Lu₃AlO₆ in Cmc2₁, #36 by r²SCAN -> first-neighbor distance r(Al–O) 1.76 Å, first-neighbor distance r(Lu–O) 2.14 Å
La6Zn5 in Immm by r²SCAN -> n(La 5d) per atom summed over filled states 2.6, EF-referenced center of mass of the occupied La 5d partial DOS -1.39 eV, n(La 4f) per atom summed over filled states 0.1, EF-referenced center of mass of the occupied La 4f partial DOS -0.89 eV, n(Zn 3d) per atom summed over filled states 9.9, EF-referenced center of mass of the occupied Zn 3d partial DOS -7.13 eV
rock salt MnTe in Fm3̄m, #225, T = 300 K by r2SCAN+rVV10 -> cubic anharmonic force as a percentage of the harmonic force at classical thermal displacements 28, percentage share of four-phonon interactions in the scattering of heat-conducting phonons 17, coherence contribution to lattice thermal conductivity in percent 4
RbPdU₂S₄ in Cmcm, #63 by r²SCAN -> theoretical bandgap 0.00 eV
SbPoCl in P63mc, at 300 K by r2SCAN+rVV10 -> frequency at 50% cumulative lattice thermal conductivity for 100 nm grains 40 1/cm, frequency at 90% cumulative lattice thermal conductivity for 100 nm grains 130 1/cm
cubic CaO (100)/cubic CaSe (100) interface by r2SCAN+rVV10 -> ideal work of separation 0.467 J/m², minimum interfacial distance 2.41 Å, interface dipole (ID) -0.859 eV
Fd-3m LaMg2(110) on P21/c La2SiO5(10-1) by r2SCAN+rVV10 -> minimum interfacial distance 2.03 Å, interface dipole (ID) 1.00 eV
Cu₃AlSe₄ in I4̄2m, #121 by r²SCAN -> n(Cu 3d) per atom summed over filled states 9.6, EF-referenced center of mass of the occupied Cu 3d partial DOS -2.29 eV, n(Al 3p) per atom summed over filled states 1.7, n(Se 4p) per atom summed over filled states 4.7, EF-referenced center of mass of the occupied Se 4p partial DOS -3.31 eV
NbRu₃Si₂ in P4/mmm, #123, tantalum replacing niobium, sublattice concentration 1/4 by HSE12s -> near-Fermi-level density of states (DOS, window half-width ≈ 0.4 eV) 0.384 states/eV per atom
CsNaRu2O8 in C2/m by r²SCAN -> average spin moment ms per Ru site including the moments it induces 1 μB
V₄O₂HF₇ in P1, #1 by HSE06 -> max. atomic spin moment ms 1.994 μB
Ca₂PdAuAs₂(0001) surface in P6̄m2, #187, terminated by a half-occupied layer of AuAs over Ca by r²SCAN -> surface energy γ 1.06 J/m²
epsilon-Bi₂O₃ in Pccn, #56, oxygen interstitial by r2SCAN with HSE06 band edges (remark: further charges may be stable) -> (2+/0) CTL above the VBM 0.60 eV, (2+/0) CTL below the CBM 2.68 eV
TaPd₅Al₂ in I4/mmm, #139 by r²SCAN -> theoretical E_gap with SO coupling 0.00 eV
Rb₃OI in P6₃/mmc, #194 by r2SCAN+rVV10 -> band gap pressure coefficient 96.2 meV/GPa, theoretical hydrostatic deformation potential of the gap (dE_g/dlnV) -1.65 eV, theoretical dE_g^dir/d ln V -1.65 eV, bulk modulus 17.2 GPa
BaMgSi in Pnma, #62 by PBEsol -> Hill-averaged shear modulus GH 25.57 GPa, Young's modulus (Voigt–Reuss–Hill average) 62.78 GPa, Hill-averaged Poisson ratio 0.228, polycrystalline longitudinal sound velocity 4.287 km/s, aggregate shear-wave velocity VS 2.546 km/s, θD^el 281.1 K
HfZr₃C₄ in Pm3̄m, #221 by r²SCAN -> real part ε1 of the complex permittivity for 633 nm light 3.5, imaginary permittivity ε″ at 633 nm 15
Mg2O(CN2) in P-3m1 by r2SCAN+rVV10 -> magnetization M 0.00 μB per atom
Ba₃Ni₇B₂ in R3̄m, #166 by r²SCAN -> average Bader volume per Ba atom 21.9 Å³, average Bader volume per Ni atom 14.9 Å³, average Bader volume per B atom 8.6 Å³
Ba₃Te₂O₉ in P6₃/mmc, #194 by r²SCAN -> V/N 15.3 Å³/atom [experimental value: volume 15.19 Å³/atom (diffraction)]
Pb4S2SeTe in C2/m by PET-OMat-S (machine-learned potential) -> bulk modulus B 47 GPa
La₅O₄(TeO₃)₂Cl₃ in C2/m, #12 by r²SCAN -> formation energy per atom -2.91 eV/atom
AgAlO2 in Pna21, Sr on Ag's site by HSE06 -> (+/0) CTL above the VBM 2.32 eV, (+/0) CTL below the CBM 0.07 eV
BaCaPd₂Al₄ in Amm2, #38 by r²SCAN -> principal EFG component Vzz at the Ba site -8.61 ×10²¹ V/m², (Vxx − Vyy)/Vzz at the Ba site 0.86, Ba quadrupolar coupling magnitude 49.2 MHz, maximum barium nuclear quadrupole resonance (NQR) frequency 27.4 MHz, principal EFG component Vzz at the Ca site -3.07 ×10²¹ V/m², (Vxx − Vyy)/Vzz at the Ca site 0.87